Simulation summary

We ran r²SCAN on Y₂Cu₂O₂SeS (space group P4mm) and found that its S_vib(50 K) is 30.4 J/(mol K), its S_vib(100 K) is 86.4 J/(mol K), its S_vib(200 K) is 179.2 J/(mol K), its S_vib(298 K) is 246.4 J/(mol K), its S_vib(600 K) is 376.0 J/(mol K) and its S_vib(1000 K) is 476.0 J/(mol K).
When Y₃SnCN (space group P3̄m1) is calculated with r²SCAN, the E_hull is 118 meV atom⁻¹, the cohesive energy (E_coh) is 5.69 eV per atom, the total density of states (TDOS) at E_F is 0.32 per eV per atom, the unrenormalised electronic heat capacity coefficient is 4.56 mJ/(mol K²), the density is 5.79 g/cc and the ΔH_f (incl. SOC) is -1.024 eV per atom.
We ran PET-OMAD-S (machine-learned potential) on LaZrB4 (space group P6/mmm) and found that its lowest optical phonon frequency at Γ (imaginary shown as negative) is 177.9 1/cm, its coefficient of linear expansion at room temperature averaged over the three principal axes is 7.539 ppm/K, its α_⊥c(300 K) is 12.37 ppm/K, its c-axis coefficient of thermal expansion (CTE) at room temperature is -2.122 ppm/K, its Grüneisen parameter at room temperature is 2.064 and its C_p(300 K) is 100.62 J/(mol K).
When intermetallic Ni₂Cu₂Zn₃ (space group Cmmm) is calculated with r²SCAN, the E_hull is 72 meV atom⁻¹, the cohesive energy (E_coh) is 3.18 eV per atom, the total density of states (TDOS) at E_F is 0.33 per eV per atom, the unrenormalised electronic heat capacity coefficient is 5.39 mJ/(mol K²) and the density is 8.71 g/cc.
When intermetallic Nb₄Ga₃ (space group I4/mmm) is calculated with PBEsol+DMFT, the Sommerfeld coefficient γ is 14.770 mJ/(mol K²).
We ran PBEsol+DMFT on barium strontium ruthenium oxide (BaSrRu₂O₆) (space group P6₃/mmc) (at 4 gigapascals) and found that its Sommerfeld coefficient γ is 36.47 mJ/(mol K²).
We ran r2SCAN+rVV10 on P₂Cl₁₃ (space group P1̄) and found that its E_hull is 83 meV atom⁻¹, its cohesive energy (E_coh) is 2.23 eV per atom, its total density of states (TDOS) at E_F is 0.05 per eV per atom, its unrenormalised electronic heat capacity coefficient is 1.6 mJ/(mol K²) and its density is 2.09 g/cc.
When NiAs-type palladium monotelluride (double counting: fixed, bands: pbesol, kelvin: 600) is calculated with PBEsol+DMFT at 600 K with a fixed double counting, paramagnetic, the DMFT gap in the paramagnetic phase is 0.0 eV, the DMFT mass enhancement is 1.00, the Sommerfeld coefficient γ per formula unit from DMFT is 2.7 mJ/(mol K²), the largest long-lived local moment along one axis in paramagnetic DMFT is 0.00 μB and the maximum instantaneous local moment along a single axis (DMFT) is 0.75 μB. When PdTe (P63/mmc) is measured, the band gap is 0 eV (a metal, no gap) and the Sommerfeld coefficient is 6.3 mJ/(mol K²) (below 10 K, from the heat capacity, on a polycrystal).
When thorium rhodium boride (Th₂Rh₆B) (space group Fm3̄m) is calculated with r²SCAN, the E_hull is 0.0 meV atom⁻¹, the cohesive energy (E_coh) is 6.56 eV per atom, the total density of states (TDOS) at E_F is 0.74 per eV per atom, the unrenormalised electronic heat capacity coefficient is 15.66 mJ/(mol K²), the density is 12.51 g/cc and the ΔH_f (incl. SOC) is -0.930 eV per atom.
We ran r²SCAN on intermetallic WRu₃ (space group P6̄m2) and found that its isochoric molar heat capacity at 50 K is 23.6 J/(mol K), its isochoric molar heat capacity at 100 K is 62.4 J/(mol K), its isochoric molar heat capacity at 200 K is 88.0 J/(mol K), its isochoric molar heat capacity at 298 K is 94.0 J/(mol K), its isochoric molar heat capacity at 600 K is 98.4 J/(mol K) and its isochoric molar heat capacity at 1000 K is 99.2 J/(mol K).
We ran r²SCAN on intermetallic Nb₃V₈Ru (space group R3m) and found that its E_hull is 91 meV atom⁻¹, its cohesive energy (E_coh) is 5.31 eV per atom, its total density of states (TDOS) at E_F is 0.56 per eV per atom, its unrenormalised electronic heat capacity coefficient is 16.0 mJ/(mol K²) and its density is 7.43 g/cc.
We ran r2SCAN+rVV10 on erbium silver telluride (ErAgTe₂) (space group P4̄2₁m) and found that its isochoric molar heat capacity at 50 K is 57.2 J/(mol K), its isochoric molar heat capacity at 100 K is 84.4 J/(mol K), its isochoric molar heat capacity at 200 K is 95.6 J/(mol K), its isochoric molar heat capacity at 298 K is 97.6 J/(mol K), its isochoric molar heat capacity at 600 K is 99.2 J/(mol K) and its isochoric molar heat capacity at 1000 K is 99.6 J/(mol K).
We ran r²SCAN on Y6RuAg5 (space group Cmmm) and found that its E_hull is 13 meV atom⁻¹, its cohesive energy (E_coh) is 4.11 eV per atom, its total density of states (TDOS) at E_F is 0.73 per eV per atom, its unrenormalised electronic heat capacity coefficient is 20.6 mJ/(mol K²) and its density is 7.04 g/cc.
We ran r2SCAN+rVV10 on platinum mercury chloride (PtHg₄Cl₂) (space group I4/mmm) and found that its E_hull is 102 meV atom⁻¹, its cohesive energy (E_coh) is 2.04 eV per atom, its total density of states (TDOS) at E_F is 0.13 per eV per atom, its unrenormalised electronic heat capacity coefficient is 2.17 mJ/(mol K²), its density is 8.94 g/cc and its ΔH_f (incl. SOC) is -0.350 eV per atom.
When intermetallic VCo₂Zn (space group I4/mmm) is calculated with PBEsol+DMFT, the Sommerfeld coefficient γ is 17.372 mJ/(mol K²).
When rubidium tin oxide (Rb₄SnO₄) (space group P1̄) is calculated with r²SCAN, the isochoric molar heat capacity at 50 K is 85.5 J/(mol K), the isochoric molar heat capacity at 100 K is 139.5 J/(mol K), the isochoric molar heat capacity at 200 K is 181.8 J/(mol K), the isochoric molar heat capacity at 298 K is 199.8 J/(mol K), the isochoric molar heat capacity at 600 K is 216.9 J/(mol K) and the isochoric molar heat capacity at 1000 K is 221.4 J/(mol K).